Simulation summary

Formula  Symmetry  System  Method  Remark  Result  lab value
La5FeAg2  Pbam  -  PET-OMat-S (machine-learned potential)  -  Hill shear modulus 10.68 GPa; Hill Young's modulus E_H 29.09 GPa; ν_H 0.361; longitudinal acoustic velocity (polycrystalline average) 2.721 km/s; aggregate shear-wave velocity V_S 1.268 km/s; Θ_D (elastic) 136.6 K  -
pyrochlore Sc2Si2O7  Fd-3m  Cl on O's site, site 48f at 0.43 0.12 0.12  r2SCAN with HSE06 band edges  further charges may be stable  (1+/0) thermodynamic transition level above the valence band edge 4.88 eV; (1+/0) thermodynamic transition level below the conduction band edge 0.79 eV  -
Na3PaF7  Cm  -  r2SCAN  -  E_above_hull 40 meV per atom; cohesion energy 4.94 eV/atom; volumetric mass density 4.29 g/cm3; E_form (SOC) -3.509 eV/atom  -
Zr6Co5Bi6  Pmm2  -  r2SCAN  -  volumetric mass density 9.91 g/cm3; signed distance to the hull of all other phases (positive above) 47 meV per atom; cohesion energy 4.58 eV/atom; DOS at E_F 0.24 per eV per atom  -
R-3 BaSnF6(10-10) on F-43m BN(100)  -  -  r2SCAN+rVV10  -  W_sep 1.67 J m⁻²; shortest film–substrate distance 1.37 Å; interface dipole potential step ΔV -0.14 eV  -
ScCo2Ge2  I4/mmm  -  r2SCAN  -  reflectance dip wavelength 560 nm; reflectance at the dip minimum 40 %  -
Na2InGaS4  I-4  -  PET-OMAD-S (machine-learned potential)  -  lowest zone-center optical phonon frequency (negative if imaginary) 78.47 cm-1  -
RbGeCl3  Cmcm  -  r2SCAN  -  volume 27.6 A^3/atom  RbGeCl3 (P21/m): volume 30.86 Å³/atom (diffraction)